## Ag9BS6 (P1)
GW (G₀W₀@r2SCAN) results
calculated direct gap Eg^dir: 1.18 eV
QP weight at the VBM: 0.74
quasiparticle residue at the bottom of the conduction band: 0.77
calculated SOC-corrected band gap: 1.12 eV
calculated Eg^dir (with SOC): 1.17 eV

## hexagonal Cs6AmS4 (#186)
HSE results
calculated direct gap Eg^dir: 1.19 eV

## Na3La2PrTe6 (C2/m)
HSE results
remark: 4f levels left out
calculated direct gap Eg^dir: 2.34 eV
calculated SOC-corrected band gap: 1.70 eV
calculated Eg^dir (with SOC): 2.22 eV

## Na2MgGeS4 (I-4)
HSE results
calculated direct gap Eg^dir: 3.99 eV
calculated SOC-corrected band gap: 3.98 eV

## orthorhombic HoSCl (#59)
HSE results
remark: 4f levels left out
calculated direct gap Eg^dir: 3.82 eV

## triclinic CuCoV4O12 (#1)
HSE results
calculated direct gap Eg^dir: 2.71 eV

## Ag2NiMnO4 (P2/m)
HSE results
calculated direct gap Eg^dir: 1.45 eV

## trigonal Zn(OH)F (#164)
HSE06+D3 results
calculated direct gap Eg^dir: 5.20 eV
theoretical density: 4.42 g/cm³
energy above the convex hull of competing phases: 107 meV atom⁻¹

## Ho2O3 (P-3m1)
HSE results
remark: 4f levels left out
calculated direct gap Eg^dir: 5.93 eV
measured: Ho2O3 (Ia-3): band gap 5.3 eV

## NiSb2O6 (P42/mnm)
r2SCAN+U results
calculated direct gap Eg^dir: 1.97 eV
calculated SOC-corrected band gap: 1.94 eV
measured: NiSb2O6 (tetragonal trirutile, P42/mnm): band gap 3.2 eV (powder, nanostructure, UV-vis absorption)

## rhombohedral Mn3CrO6 (#148)
r2SCAN+U results
calculated direct gap Eg^dir: 0.69 eV

## tetragonal Al2SnSe (#122)
HSE results
calculated direct gap Eg^dir: 1.61 eV

## AgMg(SO4)2 (P21/c)
r²SCAN results
calculated direct gap Eg^dir: 0.87 eV

## KIn2NpCl6 (R3)
HSE results
calculated direct gap Eg^dir: 3.60 eV

## rhombohedral LiBaB9O15 (#167)
HSEsol results
calculated direct gap Eg^dir: 7.42 eV

## RaTlBi (P3m1)
r2SCAN+rVV10 results
calculated direct gap Eg^dir: 0.92 eV
calculated SOC-corrected band gap: 0.18 eV

## rhombohedral Li3Au5S4 (#166)
HSEsol results
calculated direct gap Eg^dir: 2.44 eV
theoretical density: 8.11 g/cm³
energy above the convex hull of competing phases: 44 meV atom⁻¹

## monoclinic K4V2O7 (#12)
HSE results
calculated direct gap Eg^dir: 5.11 eV
calculated SOC-corrected band gap: 5.07 eV

## NaCl-type LiI
HSEsol results
calculated direct gap Eg^dir: 5.35 eV
measured: band gap 6.1 eV (NaCl structure)

## trigonal CsMnIO6 (#149)
HSE results
calculated direct gap Eg^dir: 4.13 eV
calculated SOC-corrected band gap: 4.07 eV

## monoclinic BiMgSbTeO8 (#5)
HSE results
calculated direct gap Eg^dir: 3.50 eV

## monoclinic Ba2BePaS5 (#4)
HSE results
calculated direct gap Eg^dir: 1.58 eV

## orthorhombic SrB2O4 (#66)
HSE results
calculated direct gap Eg^dir: 6.82 eV
calculated SOC-corrected band gap: 6.82 eV

## triclinic Cs4Ni3O6 (#2)
HSE results
calculated direct gap Eg^dir: 2.15 eV

## TlCoScF6 (C2/m)
r2SCAN+U results
calculated direct gap Eg^dir: 3.12 eV
calculated SOC-corrected band gap: 2.82 eV

## RbLiPdCl6 (P312)
HSE results
calculated direct gap Eg^dir: 2.84 eV
calculated SOC-corrected band gap: 2.79 eV

## MnAl2O4 spinel
r2SCANh results
calculated direct gap Eg^dir: 4.31 eV

## trigonal RaSr2Po3 (#164)
HSE results
calculated direct gap Eg^dir: 2.24 eV
calculated SOC-corrected band gap: 1.36 eV
calculated Eg^dir (with SOC): 1.43 eV

## Ni2In-type Rb2S
HSE results
calculated direct gap Eg^dir: 2.99 eV

## monoclinic SnGe4O9 (#5)
GW (G₀W₀@r2SCAN) results
calculated direct gap Eg^dir: 5.83 eV
QP weight at the VBM: 0.80
quasiparticle residue at the bottom of the conduction band: 0.82
calculated SOC-corrected band gap: 5.68 eV
calculated Eg^dir (with SOC): 5.80 eV

## orthorhombic KAsO3 (#60)
HSE results
calculated direct gap Eg^dir: 5.32 eV
calculated SOC-corrected band gap: 5.32 eV

## triclinic Cr(PO4)(OH) (#2)
HSE results
calculated direct gap Eg^dir: 1.71 eV